Calculated properties

formula  symmetry  case  method  remark  result  experiment
Cs2SnGeI6  Fm-3m  -  r2SCAN+rVV10  -  nearest neighbours (Ge–I) 2.94 Å; nearest neighbours (Sn–I) 3.07 Å; nearest neighbours (Cs–I) 4.25 Å  -
BaMgIn2Ga2  P-3m1  -  r2SCAN  elastically unstable  elastic constant (C11) 47.5 GPa; elastic constant (C12) 43.7 GPa; elastic constant (C13) 23.8 GPa; elastic constant (C33) 66.2 GPa; elastic constant (C44) 18.2 GPa; elastic constant (C14) 8.5 GPa  -
AgRhF6  Fm-3m  -  r2SCAN  -  energy above hull 63 meV/atom; cohesive energy 3.22 eV/atom; density 3.68 g/cm³  -
NaH2PO4  P2_1/c  -  r2SCAN  -  elastic constant (C11) 70.3 GPa; elastic constant (C12) 33.8 GPa; elastic constant (C13) 25.0 GPa; elastic constant (C22) 83.6 GPa; elastic constant (C23) 22.1 GPa; elastic constant (C33) 41.5 GPa  -
Ti12GaSn3  Pmmm  -  r2SCAN  -  net spin moment (with spin-orbit coupling) 2.88 μB per formula unit  -
alpha-quartz SiO2  P3221  C on O's site next to F on O's site  HSE06  C_O–F_O(-1) has rearranged away from the named sites; shallow levels aren't counted  lowest stable charge -1 e  -
SrPd2InSn  P4/nmm  -  r2SCAN  -  permittivity at 633 nm (ε1) -9.9; permittivity at 633 nm (ε2) 7.6  -
Y2Ti2O5Te2  I4/mmm  -  r2SCAN+rVV10  -  plasma frequency 1.38 eV; rms Fermi velocity 2.75 ×10⁵ m/s; resistivity times mean free path 75.6 ×10⁻¹⁶ Ω m²; lowest plasma frequency 0.05 eV; highest plasma frequency 1.70 eV; resistivity times mean free path along best axis 50.5 ×10⁻¹⁶ Ω m²  -
IrIn2  Fddd  -  PBEsol + spin-orbit coupling  -  electron phonon coupling lambda 0.66; three lowest branches share of lambda 20 %; superconducting temperature 2.1 K; superconducting temperature anisotropic 2.2 K; superconducting temperature by McMillan's formula 2.3 K; superconducting temperature by Allen and Dynes formula 2.4 K  -
AgAlO2  P6_3/mmc  neutral vacant Ag site, under silver-rich conditions  r2SCAN  -  unrelaxed formation energy 1.79 eV  -
Ti6Fe5Pt  Cmmm  -  r2SCAN  -  net moment 0.2 μB per atom  -
Cs2NaBi  P6_3/mmc  -  r2SCAN+rVV10  -  hole mass (in the ab plane) 2.9 m_e; hole mass (along c) 2.5 m_e  -
CdZn3Ge2O8  R-3m  -  PBEsol  doubtful  mean electronic relative permittivity 4.833; long-wavelength refractive index (mean over directions) 2.198  -
cubic Na3SbSe4  I-43m  -  r2SCAN+rVV10  -  density 4.11 g/cm³; energy above competing phases -3 meV/atom; cohesive energy 3.00 eV/atom  -
RbKRuF6  P312  -  HSE06  -  calculated least direct gap 2.52 eV  -
CrCoPt6  P4mm  +2% equibiaxial strain in (001), other strain components zero  r2SCAN+rVV10  -  density of states within about 0.4 eV of the Fermi level 1.022 states/eV per atom; largest spin moment on one atom 3.339 μB  -
CrF4  P2_1/c  -  r2SCAN+U+rVV10  Some of its fitted couplings may be false, so none of these values can be relied on  Curie temperature 4.3 K; mean field temperature 5.4 K; Curie Weiss temperature 5.4 K; magnon bandwidth 2.2 meV; spin wave stiffness 6.0 meV Å²; exchange stiffness 0.08 pJ/m  CrF4 (amorphous): Curie-Weiss temperature = -70 K
SrMgZn2In  Imm2  -  r2SCAN  -  unscreened plasma energy of free electrons 5.76 eV; least unscreened plasma energy over polarisations 5.06 eV; lowest plasmon 11.00 eV; plasmonic quality −ε1/ε2 at 633 nm 0.20; sunlight absorbed by an opaque piece 34 %; daylight through a 10 nm film 25 %  -
LiSr3As2H  Pnma  absolute temperature 600 K  r2SCAN  -  frequency below which heat is carried (50%) 51 cm-1; frequency below which heat is carried (90%) 109 cm-1  -
RbMnSb  P4/nmm  -  PBEsol  not the ground state  volume 30 Å³ per atom  volume = 31.60 Å³/atom (diffraction)
ZrTi3Co2Ge2  Pm  -  r2SCAN  -  lattice constant a 5.157 Å; lattice constant b 3.706 Å; lattice constant c 6.492 Å; density 6.667 g/cm³; mean distance to the nearest neighbour 2.485 Å; β of the conventional cell 91.43 °  -
LaPdGa2Si  Imm2  (100) slab, film thickness 4.2 Å  r2SCAN  -  work function 3.9 eV  -
LaYO3(110) on top of MgBr2(0001)  -  -  r2SCAN+rVV10 with HSE06 band edges  -  valence offset (film less substrate) 2.63 eV; conduction offset (film less substrate) 3.52 eV  -
HSCl7  P-1  -  r2SCAN+rVV10 shifted to the HSE06 gap  -  onset of direct absorption at 1 per μm 3.44 eV; calculated onset above band gap 0.06 eV; onset of direct absorption at 10 per μm 3.58 eV; direct absorption at 589 nm 0.00 per μm; efficiency of an ideal solar cell 0.5 μm thick by direct absorption 1.5 %  -
Ba3Bi2  R-3  -  PET-OMat-S (machine-learned potential)  -  lowest optical phonon at the zone centre (negative if imaginary) 37.69 cm⁻¹  -
Bi2P4O13  C2/c  substitutional Sn impurity at the Bi site  r2SCAN with HSE06 band edges  further charges may be stable  emission width at 300 K (electron capture at charge 0) 0.81 eV  -
BiS2  C2/m  -  r2SCAN+rVV10  -  hole mass (along a) 0.26 m_e; hole mass (along b) 0.29 m_e; hole mass (normal to the ab plane) 2.2 m_e  -
PbOsBr6  C2/c  -  r2SCAN+rVV10 shifted to the HSE06 gap  -  refractive index at 589 nm (at 17° from c) 2.60; refractive index at 589 nm (along b) 2.82; refractive index at 589 nm (at 23° from a) 3.42  -
TiMn2GaC2  P6_3/mmc  j: 0.55, double counting: fixed, bands: r2scan, kelvin: 600  r2SCAN+DMFT at 600 K with J = 0.55 eV and a fixed double counting, paramagnetic  -  paramagnet's gap by DMFT 0.0 eV  -
K2CeUN4  P2/m  -  r2SCAN  -  field gradient Vzz (Ce) 36.1 ×10²¹ V/m²; field gradient's asymmetry (Ce) 0.49; field gradient Vzz (U) 74.3 ×10²¹ V/m²; field gradient's asymmetry (U) 0.41  -
C14H15Cl2NS  P-1  -  r2SCAN+rVV10  -  energy above hull 169 meV/atom; cohesive energy 4.75 eV/atom; density 1.47 g/cm³  -
MgAu2F8  P2_1/c  substitutional Li impurity at the Mg site  r2SCAN with HSE06 band edges  further charges may be stable  unpaired electrons (charge 0) 1; unpaired electrons (charge -1) 0.00  -